DFT results

| formula | symmetry | case | method | remark | result | experiment |
|---|---|---|---|---|---|---|
| bct Si | I4/mmm | - | r²SCAN | - | volume per atom 21.2 Å³ per atom | Si (Fd-3m): volume 20.02 Å³/atom (diffraction) |
| monoclinic Ag₂CuRbTeSe | Cm | - | MACE-MPA-0 (machine-learned potential) | - | transverse sound velocity v_t of the polycrystalline aggregate 1.153 km/s; θ_D from elastic constants 118.4 K | - |
| trigonal lithium hafnium fluoride Li₂HfF₆ | P3̄1m | point defect V_F | r2SCAN with HSE06 band edges | further charges may be stable | emission linewidth at 300 K for hole capture by the 0 charge state 0.84 eV | - |
| orthorhombic Cr₂GeSe₄ | Pnma | - | r²SCAN | - | magnetic moment per atom 0.86 μB/atom | - |
| Y3PtAg2 | P-3m1 | (10-13) surface | r²SCAN | - | specific surface energy 1.12 J/m^2 | - |
| trigonal hafnium zirconium phosphide HfZr₃P₄ | P3̄m1 | - | PET-OMat-S (machine-learned potential) | - | formation energy from the elements -1.39 eV per atom | - |
| monoclinic zinc molybdenum oxide ZnMoO₄ | P2/c | - | r²SCAN | - | shear modulus 38 GPa; modulus of elasticity 104 GPa | - |
| monoclinic Al₃CuCo₂Ca₃Sr₃ | Cm | - | SevenNet-0 (machine-learned potential) | - | formation energy from the elements -0.13 eV per atom | - |